Simulation summary

Experiment gives LiGaSe2 (Pna21) a volume of 22.98 Å³/atom (diffraction). LiGaSe2 (LGSe) (Pna2_1, #33) was studied in r2SCAN0, where its average volume per atom equals 23.1 A^3/atom.

Within r2SCAN+rVV10, Sr5YSe6 (C2/m, #12) is found to have an EFG V_zz (Y) of 0.11 ×10²¹ V/m² and a η_Q(Y) of 0.56.

Within r2SCAN, CuAuSeS3 (P21/m) is found to have a second-order elastic constant C44 of 29.0 GPa, a second-order elastic constant C55 of 28.2 GPa, a second-order elastic constant C66 of 27.2 GPa, a second-order elastic constant C15 of 2.9 GPa, a second-order elastic constant C25 of 2.8 GPa and a second-order elastic constant C35 of 19.9 GPa.

Y3AsP2 (I4/mmm, #139) was studied in r2SCAN, where its small-sphere absorption in water over the 400–700 nm range equals 12 μm²/μm³ and its small-sphere absorption in water over the 700–1350 nm range equals 3.9 μm²/μm³.